Computed values

According to MACE-MPA-0+D3(BJ) (machine-learned potential), Y2Se3 (space group R-3c) has a lowest optical phonon frequency at Γ (imaginary shown as negative) of 54.01 1/cm.
According to r2SCAN meta-GGA, CuTeF6 (space group P-1) has a convex hull distance ΔE_hull of 119 meV per atom, a cohesive energy (E_coh) of 3.39 eV atom⁻¹, a density of 4.39 g/cm3 and a formation enthalpy with spin-orbit coupling of -1.952 eV atom⁻¹.
According to r2SCAN-L, Ta3Sn (space group Pm-3n) (uniaxial strain ∥ [111]: -0.5%) has a mean atomic volume of 18.7 Å3/atom. In experiments on unstrained Ta3Sn (Pm-3n), the volume is 18.36 Å³/atom (diffraction).
At the r2SCAN+rVV10 level, Mg4CrO4N (space group I4/mmm) shows a magnetic moment of 0.00 μ_B/atom.
According to HISS, Ba3LaO4 (space group C2/m) has a N(E) within ~0.2 eV of E_F of 0.207 states/eV per atom.
At the r2SCAN meta-GGA level, LaNiZn (space group P-62m) shows a compression modulus of 74 GPa.
At the r2SCAN+rVV10 with HSE06 band edges level, I-42d CdSnAs2(110) on an I-42d AgAlTe2(110) substrate (remark: not checked against measurements) shows a valence band discontinuity ΔE_v (positive if higher in CdSnAs2) of 0.31 eV and a conduction band discontinuity ΔE_c (positive if higher in CdSnAs2) of -1.46 eV.
At the HLE17 level, Pd4Ag5 (space group Immm) shows a N(E) within ~0.2 eV of E_F of 0.249 states/eV per atom.
At the HSE06 hybrid DFT level, TaPt4S6Se4 (space group P3m1) shows a N(E) within ~0.4 eV of E_F of 0.116 states/eV per atom.
According to HSE06+D3, Ho2PoS2 (space group Immm) (remark: 4f moments left out) has a magnetic moment of 0.00 μ_B/atom.
At the r2SCAN meta-GGA level, Ru4Rh3Pt2 (space group C2/m) shows a bare Drude plasma energy of 6.07 eV, a smallest eigenvalue of the unscreened plasma frequency tensor of 5.95 eV, a lowest plasmon energy ħω_pl of 9.30 eV, a plasmonic figure of merit −ε′/ε″ at 633 nm of 0.86, an α_s (opaque sample) of 19 % and a visible light transmittance of a 10 nm film of 8 %.
According to MACE-MPA-0 (machine-learned potential), CoCuAl4 (space group R-3m) has a lowest optical phonon frequency at Γ (imaginary shown as negative) of 102.0 1/cm.
According to r2SCAN shifted to the HSE06 gap, Li4SmEr3Se8 (space group R-3m) has an ordinary refractive index at 589 nm of 2.70 and a refractive index at 589 nm for light polarized along c of 2.55.
At the r2SCAN+rVV10 level, C12H15NO4 (space group P-1) shows a convex hull distance ΔE_hull of 257 meV per atom, a cohesive energy (E_coh) of 4.72 eV atom⁻¹ and a density of 1.46 g/cm3.
At the r2SCAN meta-GGA level, LaRhGe3 (space group I4mm) shows a bulk resistivity at room temperature of 25.0 uOhm cm.
At the r2SCAN+rVV10 level, PbPuCl6 (space group R-3) shows a convex hull distance ΔE_hull of 39 meV per atom, a cohesive energy (E_coh) of 3.69 eV atom⁻¹, a density of 4.68 g/cm3 and a formation enthalpy with spin-orbit coupling of -1.833 eV atom⁻¹.
According to r2SCAN meta-GGA, Nb3Pd (space group Pm-3n) has a density of 9.23 g/cm3, an energy above the convex hull of competing phases of 25 meV per atom, a cohesive energy (E_coh) of 6.01 eV atom⁻¹ and a DOS at E_F of 1.04 per eV per atom.
According to r2SCAN meta-GGA, La2Ni2In (space group Cmmm) has a La 5d orbital occupancy per atom of 2.3, a DOS-weighted average of E − E_F over occupied La 5d states of -2.15 eV, a La 4f orbital occupancy per atom of 0.2, a DOS-weighted average of E − E_F over occupied La 4f states of -1.50 eV, a Ni 3d orbital occupancy per atom of 8.9 and a DOS-weighted average of E − E_F over occupied Ni 3d states of -1.80 eV.
At the r2SCAN meta-GGA level, Nb5Ru (space group Cmmm) (remark: doubtful: two programs disagree under PBEsol) shows an optical constant n at 589 nm of 3.320.
At the r2SCAN+U level, Li3Ni3MnO8 (space group P-1) shows an effective mass of electrons of 5.10 m_e.
According to r2SCAN meta-GGA, ScZn2Ga3 (space group Cmmm) has an interband imaginary permittivity ε″ at 3 eV of 20 and an interband imaginary permittivity ε″ at 5 eV of 6.5.
At the HSE06 hybrid DFT level, the (101) surface of stishovite (SiO2) (film 9.0 angstroms in thickness) shows a conduction band minimum below the vacuum level of 2.04 eV. As measured, SiO2 (amorphous) has a surface electron affinity of 0.9 eV (300 K, approximate).
At the r2SCAN meta-GGA level, BaMgAuGa2 (space group Imm2) shows a ΔH_f of -0.56 eV atom⁻¹.
According to r2SCAN meta-GGA, BaZn2Si2 (space group I4/mmm) has a Ba 5d PDOS at E_F (states/eV/Ba atom) of 0.15, a Zn 3d PDOS at E_F (states/eV/Zn atom) of 0.007 and a Si 3p PDOS at E_F (states/eV/Si atom) of 0.21.
At the r2SCAN meta-GGA level, Y2Sc (space group Cm) shows a normalized volume derivative of the magnetic moment, (V/M)(dM/dV) of 0.41 and a bulk modulus (K) of 44.2 GPa.
At the r2SCAN meta-GGA level, Ti3Rh2Ga3 (space group P-62m) shows a compression modulus of 150 GPa.
According to r2SCAN meta-GGA, Ag2CdO4 (space group I41/amd) has a convex hull distance ΔE_hull of 117 meV per atom, a cohesive energy (E_coh) of 2.95 eV atom⁻¹ and a density of 6.47 g/cm3.
At the r2SCAN meta-GGA level, Sr4Zn2Ga (space group R-3m) shows an ε_1 at 633 nm of -7.7 and an optical dielectric constant (imaginary part, 633 nm) of 9.7.
According to r2SCAN meta-GGA, TiIr7 (space group Fm-3m) has a mean atomic volume of 14.2 Å3/atom.
At the r2SCAN+U level, SrW8O24 (space group I-42m) shows a mean atomic volume of 13.6 Å3/atom.
At the HSE06 hybrid DFT level, T′-phase La2CuO4 shows a calculated band gap E_g of 2.23 eV.
At the r2SCAN meta-GGA level, SrLaAg2 (space group P4/mmm) shows a lightness in the CIE L*a*b* color space of 75, an a* value of 5, a CIELAB b* of 8 and a CIELAB chroma C* of 9.